formula, case, method, volume [Å³ per atom], lab value
NaCl-type HgO, at 12 GPa, r2SCAN, 13.5, HgO (Imm2) at ambient pressure: volume = 16.13 Å³/atom (diffraction)